Laboratory data

| formula | unit-cell volume, experimental |
|---|---|
| PrCd2 (P6/mmm, Z = 1, powder X-ray diffraction) | 75.95 Å³, or 25.32 Å³ per atom |
| LaRe2Si2 (Imma, Z = 4, diffraction) | 361.6 Å³, or 18.08 Å³ per atom |
| NdBi (NaCl type, Fm-3m, Z = 4) | 265.1 Å³, or 33.14 Å³ per atom |
| SiC (15R, R3m, hexagonal axes, Z = 15) | 310.7 Å³, or 10.36 Å³ per atom |
| RbCdGeAs2 (P-1, Z = 4, 173 K, diffraction) | 546 Å³, or 27.30 Å³ per atom |
| C (diamond, Fd-3m, 8 atoms per cell) | 45.12 Å³, or 5.64 Å³ per atom |
| Li2S (antifluorite, Fm-3m, Z = 4) | 186 Å³, or 15.50 Å³ per atom |
| V2GeC (P63/mmc, 8 atoms per cell, 293 K, powder XRD) | 95.35 Å³, or 11.92 Å³ per atom |
| HfN (cubic, Fm-3m, 8 atoms per cell) | 92.71 Å³, or 11.59 Å³ per atom |
| LaRu3Si2 (P6/mmm, Z = 1, powder XRD at room temperature) | 99.27 Å³, or 16.55 Å³ per atom |
| AgBiSCl2 (Cmcm, 20 atoms per cell, diffraction) | 480.5 Å³, or 24.02 Å³ per atom |
| Nb3Sb (Pm-3n, 8 atoms per cell, powder) | 145.5 Å³, or 18.19 Å³ per atom |
| C10H6NO4 (P-1, 42 atoms per cell, 296 K, diffraction) | 436 Å³, or 10.38 Å³ per atom |
| Cd2H10C3Se2N2 (Cmc21, 76 atoms per cell, diffraction) | 961.3 Å³, or 12.65 Å³ per atom |
| AmN (NaCl type, Fm-3m, Z = 4) | 124.3 Å³, or 15.53 Å³ per atom |
| CuAlSe2 (chalcopyrite, I-42d, 16 atoms per cell) | 342.6 Å³, or 21.41 Å³ per atom |